At the r²SCAN+rVV10 level, Ti2SSeTe2 (P3m1, No. 156) (-2.4% (0001) biaxial strain) (remark: without LO-TO splitting) shows a highest zone-center phonon of 364 cm-1.

According to r²SCAN+rVV10, GaSb (P42/mnm) (remark: has imaginary modes; without LO-TO splitting) has a highest zone-center phonon of 239 cm-1. Experiment gives GaSb (F-43m) a highest zone-centre phonon of 226 cm⁻¹ (by Raman scattering, on a bulk sample).

At the r2SCAN level, infinite-layer NiLaO2 (-0.8% (001) biaxial strain) (remark: doubtful; without LO-TO splitting) shows a highest zone-center phonon of 571 cm-1.

At the PBEsol level, ZrTe (P-6m2) (-0.75% uniaxial strain along [11-20]) (remark: without LO-TO splitting) shows a highest zone-center phonon of 211 cm-1.

At the PBE0 level, hafnium(IV) oxide (I4/m, No. 87) (remark: without LO-TO splitting) shows a highest zone-center phonon of 815 cm-1. As measured, HfO2 (P21/c) has a highest zone-centre phonon of 773 cm⁻¹ (Raman scattering).

At the rVV10 level, Sn2HfS4Se2 (Cm, No. 8) (+1.2% (001) biaxial strain) (remark: without LO-TO splitting) shows a highest zone-center phonon of 300 cm-1.

According to r2SCAN, ordered Cs0.6Li0.4Br (Imm2, No. 44) (remark: without LO-TO splitting) has a highest zone-center phonon of 362 cm-1.

At the r²SCAN+rVV10 level, NiPS4 (P-1, No. 2) (remark: without LO-TO splitting) shows a highest zone-center phonon of 612 cm-1.

According to SevenNet-0 (machine-learned potential), ordered Ba0.5Sr0.5Ge2 (P2/m, No. 10) (remark: without LO-TO splitting) has a highest zone-center phonon of 171 cm-1.

According to r²SCAN+U, TiSc2FeO6 (P1, No. 1) (remark: without LO-TO splitting) has a highest zone-center phonon of 676 cm-1.

According to r2SCAN, 6H-zinc monosulfide (P63mc, No. 186) (remark: without LO-TO splitting) has a highest zone-center phonon of 341 cm-1. In experiments on ZnS (F-43m), the highest zone-centre phonon is 277 cm⁻¹ (Raman scattering at room temperature).

At the MACE-MPA-0 (machine-learned potential) level, RuKO3 (R-3, No. 148) (remark: without LO-TO splitting) shows a highest zone-center phonon of 559 cm-1.

At the PBEsol level, Mg2PH (R-3m) (remark: without LO-TO splitting) shows a highest zone-center phonon of 1686 cm-1.

According to PBEsol, In2Al5As4Bi3 (R3m, No. 160) (remark: without LO-TO splitting) has a highest zone-center phonon of 350 cm-1.

At the PET-OMat-S (machine-learned potential) level, Fe5Hf (F-43m, No. 216) (at p = 5 GPa) (remark: without LO-TO splitting) shows a highest zone-center phonon of 407 cm-1.

At the r2SCAN level, Ca8PtN4 (F-43m) (remark: without LO-TO splitting) shows a highest zone-center phonon of 484 cm-1.

At the PET-MAD-S 1.6 (machine-learned potential) level, Al2In3P3As2 (Imm2, No. 44) (+1% (001) biaxial strain) (remark: without LO-TO splitting) shows a highest zone-center phonon of 416 cm-1.

At the r2SCAN level, Zn2ScAsO6 (C2/c) (remark: without LO-TO splitting) shows a highest zone-center phonon of 729 cm-1.

According to HSE06, Ni7Mo (P-6m2, No. 187) (remark: without LO-TO splitting) has a highest zone-center phonon of 292 cm-1.

According to r2SCAN, In3AgAs2S2 (P-4m2, No. 115) (at p = 4.5 GPa) (remark: without LO-TO splitting) has a highest zone-center phonon of 311 cm-1.

According to PET-OMAD-S (machine-learned potential), AlGa4YN6 (P3m1, No. 156) (remark: without LO-TO splitting) has a highest zone-center phonon of 746 cm-1.

At the PBEsol level, YAcNa2S4 (P2/m, No. 10) (at p = 3 GPa) (remark: without LO-TO splitting) shows a highest zone-center phonon of 284 cm-1.

According to SevenNet-l3i5 (machine-learned potential), molybdenum hemicarbide (P-3m1, No. 164) (remark: without LO-TO splitting) has a highest zone-center phonon of 562 cm-1.

At the r2SCAN level, Ti11Ba2O24 (P1, No. 1) (remark: without LO-TO splitting) shows a highest zone-center phonon of 840 cm-1.